DFT results

CaGeN2 (I-42d) was studied in r2SCAN+rVV10, where its rigidity modulus equals 55 GPa and its Young's modulus of elasticity equals 145 GPa.
rock-salt SnAs (Fm-3m) was studied in r²SCAN, where its Allen-Dynes logarithmic average frequency ωln calculated with the r2SCAN functional equals 13.6 meV, its λL (clean limit, r2SCAN) equals 28 nm, its intrinsic coherence length ξ0 from r²SCAN equals 833 nm, its superconducting gap variation over the Fermi surface (r2SCAN) equals 27 % and its twice the first moment of the Eliashberg function α²F(ω) in r2SCAN equals 115 meV².
Within r2SCAN with spin-orbit coupling, Ba2ZnP2 (Ibam) is found to have a spin splitting at the top of the valence band with the r2SCAN meta-GGA of 0.000 meV, a Rashba parameter at the VBM (r2SCAN) of 0.00 eV Å, a CBM spin splitting (r2SCAN) of 0.000 meV, a CBM Rashba splitting parameter calculated with r²SCAN of 0.00 eV Å and a valence-band-edge valley splitting calculated with r²SCAN of 0.000 meV.
Within PBEsol, rock-salt YS (0.5 GPa) (remark: without LO-TO splitting) is found to have a highest-frequency Γ mode without LO–TO splitting of 303 cm-1.
A sheet of FeBr2 (two layers, parallel, Br over a deeper Br) was studied in rev-vdW-DF2, where its near-Fermi-level density of states (DOS, window half-width ≈ 0.2 eV) equals 0.940 states/eV per atom, its spin polarization near the Fermi level equals -100 % and its largest single-site spin moment (m_max) equals 3.452 μ_B.
Within r²SCAN, intermetallic Nb6GaSn (Pm-3) is found to have a near-Fermi-level density of states (DOS, window half-width ≈ 0.4 eV) of 1.142 states/eV per atom and a frequency of the highest optical mode at Γ in the computed cell of 209.7 cm-1.
Within r2SCAN+rVV10, Cs3Pt2Ge2Br (Cmcm) is found to have a calculated density of 5.83 g/cc, a cohesive energy of the solid of 3.82 eV per atom and a N(EF) of 0.21 per eV per atom.
Within SevenNet-l3i5 (machine-learned potential), β-CoAl (under uniaxial strain of -1% in the [001] direction) is found to have an average volume per atom of 11.6 Å³/atom.
Within HSE06, the thallium actinium silver telluride Tl2AcAgTe3 (R3m) is found to have a calculated Eg of 1.42 eV.
Within r2SCAN+rVV10, RbRuBrF5 (P21/m) is found to have a calculated density of 4.08 g/cc and a cohesive energy of the solid of 3.79 eV per atom.
When Na4SiO4 (P-1) is measured, the density is 2.5 g/cm³. Na4SiO4 (P-43n) was studied in HSE06, where its calculated minimum direct band gap equals 5.46 eV, its calculated density equals 2.79 g/cc and its signed distance to the hull of all other phases (positive above) equals 38 meV per atom.
Within GW (G₀W₀@PBE), half-Heusler TiNiGe (F-43m) (at 6 GPa) is found to have a calculated Eg of 1.00 eV.
the scandium yttrium aluminum nitride ScYAl2N4 (P4mm) was studied in MS2, where its average volume per atom equals 11.0 Å³/atom.
In experiments on TiNiSi (Pnma), the volume is 13.19 Å³/atom (diffraction). the titanium nickel silicide TiNiSi (P-62m) (compare: structure) was studied in PBEsol, where its GGA-PBEsol atomic volume equals 12.79 Å³/atom, its formation energy calculated with the PBEsol functional equals -0.872 eV per atom and its PBEsol max. site moment equals 0.00 μ_B.
Within linear response in PBEsol, Ti4Re3Al (Im-3m) is found to have an electron-phonon coupling constant λ of 0.54.
Within r2SCAN with spin-orbit coupling, the lithium zinc iodide LiZnI7 (P1) is found to have a spin splitting at the top of the valence band with the r2SCAN meta-GGA of 24 meV, a Rashba parameter at the VBM (r2SCAN) of 0.24 eV Å, a single-axis spin fraction at the valence band edge in r²SCAN of 99 %, a r2SCAN overall share of valence-band-edge spins along a single axis of 98 % and a CBM spin splitting (r2SCAN) of 24 meV.
Within r2SCAN's bands fitted to HSE06's (with spin-orbit coupling), ZnBe2S3 (Cc) is found to have a bandgap of the input band structure (HSE06 with SOC) of 4.08 eV.
Within r2SCAN+rVV10, the barium mercury telluride BaHgTe2 (Pmc21) is found to have a rigidity modulus of 14 GPa and a Young's modulus of elasticity of 36 GPa.
Within PBEsol, the tantalum telluride Ta2Te (P4/nmm) is found to have a square-wire resistivity ρ (w = 8 nm, T = 300 K) of 138.9 micro-ohm cm.
In2GaPAs2 (I-4m2) was studied in PBEsol, where its elastic tensor component C44 equals 42.50 GPa, its Poisson's ratio (Hill) equals 0.279, its empirically predicted hardness HV equals 4.896 GPa, its polycrystalline longitudinal sound velocity equals 4.497 km s⁻¹, its isotropic aggregate VS equals 2.488 km s⁻¹ and its Debye temperature from elastic constants equals 280.9 K.
the sodium actinium antimonide NaAcSb2 (P21/m) was studied in r2SCAN+rVV10, where its heat of formation equals -0.95 eV per atom.
Within LDA, the (110) face of CoNiGeSi (P4mm) (8.9 Å thick layer) is found to have a work function φ of 5.05 eV.
Li2MgGeS4 (I-4) (gap: own, wavelength: 589, thickness: 500) was studied in r2SCAN with independent particles and r2SCAN's gap, at 589 nm, where its refractive index n at 589 nm (below the direct band gap) equals 2.23 and its birefringence at 589 nm (if below the direct band gap) equals 0.026.
Within r²SCAN, Mn2RhZn (I4/mmm) is found to have a heat of formation of -0.33 eV per atom.